Compound & Space group & Case & expt. & Functional & Remark & Result \\
\hline
tetragonal Cu$_2$MgSiSe$_4$ & I-42m & at 600 K & - & r2SCAN meta-GGA & - & κ$_{ph}$ ∥ a 2.2 W m-1 K-1; lattice thermal conductivity κ$_l$ in the b direction 2.2 W m-1 K-1; c-axis phonon thermal conductivity k$_{ph}$ 1.8 W m-1 K-1 \\
FeCoGa2 & I4/mmm & - & - & r2SCAN meta-GGA & - & bare intraband plasma frequency ħω_p 2.99 eV; lowest of the three principal unscreened plasma energies 2.93 eV; lowest plasmon energy 18.43 eV; solar absorptance α$_s$ (opaque) 47 %; luminous transmittance of a 10 nm thick film 25 %; spectral width of the hyperbolic regime 0.00 eV \\
tetragonal Nd$_4$Ni$_3$O$_8$ & I4/mmm & - & - & r²SCAN+U & - & energy offset ΔE to the next same-spin valence band 0.16 eV \\
tilasite (CaMg(AsO$_4$)F) & - & sulfur substituting for fluorine & - & r²SCAN with HSE06 band edges & further charges may be stable & 0–0 transition energy for hole capture starting from charge state -1 3.97 eV; relaxation energy for hole capture in charge state -1 1.22 eV; ⟨ħω⟩ (h⁺ capture, initial q = -1) 54 meV; lower bound to the Huang-Rhys S factor for hole capture at a centre in charge state -1 22.7; classical barrier for nonradiative hole capture in charge state -1 1.55 eV; vertical emission energy for radiative hole capture by the -1 state 2.75 eV \\
rhombohedral ordered SnSe$_{0.5}$S$_{0.5}$ & R-3m & - & - & r²SCAN+rVV10 & - & average volume of tin atoms by Bader partitioning 22.8 Å^3; average volume of selenium atoms by Bader partitioning 29.8 Å^3; average volume of sulfur atoms by Bader partitioning 26.6 Å^3 \\
monoclinic MgMn$_2$Cl$_6$ & C2/m & neutral vacant chlorine site (next to 2 Mg and 1 Mn), 36-atom cell & - & r²SCAN+rVV10 & not the ground state & maximum site-projected spin moment 4.561 μ_B \\
orthorhombic Sn$_2$O(CN$_2$) & Pccn & interstitial hydrogen atom & - & DD-RSH-CAM & - & (+/−) thermodynamic transition level above the valence band edge 1.49 eV; (+/−) thermodynamic transition level below the conduction band edge 0.98 eV \\
In$_2$Zn$_2$CsF$_7$ & R32 & - & - & r2SCAN meta-GGA & - & distance to the convex hull 94 meV per atom; cohesive energy 3.58 eV/atom; density 4.25 g/cm^3 \\
monoclinic Na$_3$Al(HPO$_4$)(PO$_4$)(OH) & C2/m & holes in the valence band & - & r²SCAN + spin-orbit coupling & The holes are so heavy that they may hop rather than move in bands, which the calculation assumes & thermopower at 300 K for a doping level of 1e+18 cm⁻³ 743 uV/K; thermopower at 300 K for a doping level of 1e+19 cm⁻³ 544 uV/K; thermopower at 300 K for a doping level of 1e+20 cm⁻³ 345 uV/K; thermopower at 300 K for a doping level of 1e+21 cm⁻³ 133 uV/K \\
double perovskite NaNd$_2$IrO$_6$ & - & - & - & r2SCAN meta-GGA & - & mean Ir spin magnetic moment including the spin polarization it induces 2 μ_B \\
tetragonal MoO(PO$_4$) & P4/n & - & Curie-Weiss temperature -6 K (give or take 1, along c, from the magnetic susceptibility, on a single crystal) & r²SCAN+U+rVV10 & - & mean-field transition temperature T$_{MF}$ 8.2 K; Θ$_{CW}$ 8.2 K \\
alpha-MgSO$_4$ & - & carbon substituting for oxygen, site 8f at 0 0.25 0.06, in the growth that favours it most & - & r²SCAN with HSE06 band edges & - & formation energy (charge +2, Fermi level at VBM) 0.41 eV; formation energy (charge +1, Fermi level at VBM) 2.78 eV; formation energy (charge 0, Fermi level at VBM) 6.02 eV; formation energy (charge -1, Fermi level at VBM) 10.25 eV; formation energy (charge -2, Fermi level at VBM) 16.11 eV \\
orthorhombic Rb$_2$CuCl$_4$ & Cmce & - & a = 15.54 Å (295 K, neutron powder diffraction, on the paper's own axes) & PBE+D3 & - & unit-cell parameter a 15.640 Å; lattice parameter b 7.091 Å; unit cell dimension c 7.091 Å \\
hexagonal CaLaPt$_4$In$_2$ & P-6m2 & - & - & r2SCAN meta-GGA & - & minimum platinum–indium bond distance d$_{min}$ 2.74 Å; minimum calcium–platinum bond distance d$_{min}$ 3.05 Å; minimum lanthanum–platinum bond distance d$_{min}$ 3.09 Å \\
P-4m2 HgCdTe2(100) [zincblende (110)] on R-3m Ba3V2O8(01-12) & - & - & - & r²SCAN+rVV10 with HSE06 band edges & - & valence band step from Ba$_3$V$_2$O$_8$ to HgCdTe$_2$ 2.60 eV; conduction band step from Ba$_3$V$_2$O$_8$ to HgCdTe$_2$ -2.31 eV \\
trigonal ordered Ge$_{0.75}$Si$_{0.25}$O$_2$ & P3$_2$21 & - & - & r2SCAN meta-GGA & - & ε$_s$ 6 \\
tetragonal Mn$_2$FeF$_6$ & P4$_2$/mnm & - & - & r²SCAN+U & without LO-TO splitting & highest-frequency Γ mode without LO–TO splitting 484 cm^-1 \\
MnAg2SnTe4 & I-42m & - & - & DFT (PBEsol) & without LO-TO splitting & highest-frequency Γ mode without LO–TO splitting 207 cm^-1 \\
tetragonal Zn$_3$MnO$_4$ & I-42m & - & - & HSE06 hybrid DFT & - & maximum magnitude of the atomic-sphere moment μ(Mn) 4.06 μ_B \\
Tm/CdTe(110) & - & - & - & r²SCAN with HSE06 band edges & this method failed a lab check: a barrier's change between two contacts on one III–V crystal; this method failed a lab check: a barrier's change between two nitrides or other such compounds on Si or Ge; 4f levels left out & n-type Schottky barrier height -0.34 eV; p-type Schottky barrier height 1.59 eV \\
monoclinic V$_2$Mo$_3$Cr$_2$ & C2/m & - & - & r2SCAN meta-GGA & metallic, and in good metals electrons carry most of the heat & Pugh's ratio B/G 1.57; longitudinal wave velocity 6.22 km/s; transverse sound velocity 3.65 km/s; average sound velocity 4.05 km/s; characteristic Debye temperature Θ 498 K; minimum lattice thermal conductivity κ$_{min}$ 1.3 W m-1 K-1 \\
monoclinic Ti$_3$S$_4$ & C2/m & - & density 3.798 g/cm³ (monoclinic superstructure of NiAs type, powder, pycnometry) & r2SCAN meta-GGA & - & density 3.75 g/cm^3; decomposition energy (negative if stable) 35 meV per atom; cohesive energy 5.32 eV/atom; N(E$_F$) 0.54 per eV per atom \\
rhombohedral BaTa$_2$O$_3$(AsO$_4$)$_2$ & R-3m & conduction electrons & - & r²SCAN + spin-orbit coupling & - & thermopower at 300 K for a doping level of 1e+18 cm⁻³ -513 uV/K; thermopower at 300 K for a doping level of 1e+19 cm⁻³ -315 uV/K; thermopower at 300 K for a doping level of 1e+20 cm⁻³ -123 uV/K; thermopower at 300 K for a doping level of 1e+21 cm⁻³ -44 uV/K \\
orthorhombic Mg$_2$InNbN$_4$ & Pmn2$_1$ & - & - & r2SCAN meta-GGA & - & m$_e$* 1.30 m_e \\